antiperovskite PbSr3O / r²SCAN+rVV10 / volume per atom: 27 Å³/atom [lab value: volume 27.32 Å³/atom (diffraction)]
Li3SbSe3 [R3c] / DFT (r2SCAN) / theoretical band gap: 2.4 eV
Fm-3m LaS(100) contact to F-43m SiC(110) / r²SCAN+rVV10 with HSE06 band edges (remark: this method failed a lab check: a barrier's change between two metals on one substrate) / n-type Schottky barrier: 0.67 eV / p-type Schottky barrier: 1.56 eV
L12 GaFe3 / DFT (r2SCAN) / unscreened plasma frequency: 3.73 eV / root-mean-square Fermi velocity: 4.09 ×10⁵ m/s / resistivity–mean free path product (ρλ): 16.3 ×10⁻¹⁶ Ω m² / degree of spin polarization of the current: 13 %
Ta2MgO6 [C2/m] / DFT (r2SCAN) (remark: doubtful) / harmonic average of the effective mass of holes over crystal directions: 2.836 mₑ
MgO [Fm-3m], B on Mg's site next to B on Mg's site / PBE0 / (2+/0) charge transition level above the VBM: 4.10 eV / (0/-) charge transition level above the VBM: 6.68 eV
PtZnSr3O6 [R-3c] / DFT (r2SCAN) / nearest-neighbour Pt–O distance: 2.03 Å / nearest-neighbour Zn–O distance: 2.19 Å / nearest-neighbour Sr–O distance: 2.47 Å
GeTe2 [P-3m1] / optB88-vdW / theoretical band gap: 0.0 eV [lab value: GeTe2 (cubic): optical gap 0.7 eV (film, annealed at 200 °C, crystallised, some Te-Te bonds, Tauc plot)]
Sn2GaRbF8 [P-1] / r²SCAN+rVV10 / electron density-of-states effective mass: 0.65 mₑ / electron effective density of states (Nc) at 300 K: 1.3e+19 cm⁻³ / E_CB2 − E_CB1: 1.14 eV / effective mass (holes): 1.7 mₑ / density of states effective mass of holes: 4.0 mₑ / effective density of states in the valence band at 300 K: 2e+20 cm⁻³
NaLaVO4 [P4/nmm], -0.75% uniaxial strain along [001] / hybrid DFT (HSE06) (remark: not the ground state) / total magnetic moment per atom: 0.1 μ_B/atom
epsilon-Fe2N-type W2C, biaxially strained by +2% in the (11-20) plane / DFT (PBEsol) (remark: doubtful: two programs disagree under PBEsol) / reflectance (589 nm): 49.25 % / extinction coefficient k at 589 nm: 2.734 / extinction coefficient k at 193 nm: 2.158
RuCdTeO6 [P-31c] / r²SCAN shifted to the HSE06 gap / refractive index in the long-wavelength limit: 2.56 / high-frequency dielectric constant ε∞: 6.55 / refractive index at a wavelength of 589 nm: 3.50 / Δn (long-wavelength limit): 0.991 / optical birefringence at 589 nm: 2.641 / energy at which direct absorption first reaches 1 per micrometre: 1.88 eV
In4Pd3Pt [R-3m], neutral missing Pt atom (v_Pt), 32-atom simulation cell, with respect to the elemental phases / PET-OMAD-S (machine-learned potential) / E_f: 0.8 eV
Sn2ZrSc3 [P-4m2] / DFT (PBEsol) / elastic stiffness coefficient c33: 176.1 GPa / elastic stiffness coefficient c44: 33.11 GPa / ħω_p (directional average): 2.396 eV / ab-plane unscreened plasma frequency: 2.696 eV / ωp ∥ c: 1.642 eV / product of resistivity and electron mean free path, averaged over directions: 21.03 10⁻¹⁶ Ω m²
La2NaNS2 [P-3m1] / DFT (r2SCAN) / clamped-ion permittivity ε∞ computed with the r2SCAN functional: 5.95
boron subarsenide (B6As), substitutional O impurity at the As site (O_As) / r²SCAN with HSE06 band edges / PL FWHM (300 K, hole capture, initial charge -1): 0.36 eV
CuAs2 [P2_1/c] / DFT (r2SCAN) / bulk modulus K: 76 GPa
Ti3CAs [Cmcm] / DFT (r2SCAN) / electrical resistivity along the a axis at 300 K: 21 uOhm cm / b-axis resistivity at 300 K: 56 uOhm cm / resistivity parallel to c at 300 K: 43 uOhm cm
Mo2Ta2Mg3Si2N10 [P-3m1], NM calculation / DFT (r2SCAN) / E_f: -1.1 eV atom⁻¹
CoAuP [F-43m] / DFT (r2SCAN) / volume per atom: 15 Å³/atom
CrHgPb2O6 [P-1] / r²SCAN+rVV10 / stiffness coefficient c24: 3.1 GPa / stiffness coefficient c25: 2.8 GPa / stiffness coefficient c26: -18.1 GPa / stiffness coefficient c34: 6.0 GPa / stiffness coefficient c35: 8.9 GPa / stiffness coefficient c36: 1.6 GPa
BaP8 [P-1] / DFT (r2SCAN) / static k value: 12
ordered W0.5Mo0.5Se2 [P-6m2], native Mo interstitial (Mo_i) / r²SCAN+rVV10 with HSE06 band edges (remark: further charges may be stable) / (+/0) charge transition level above the VBM: 1.13 eV / (+/0) charge transition level below the CBM: 0.29 eV
GaS [R-3m] / r²SCANh / theoretical band gap: 2.8 eV [lab value: GaS (3-layer polytype, R-3m): band gap 2.55 eV (film, room-temperature photoluminescence)]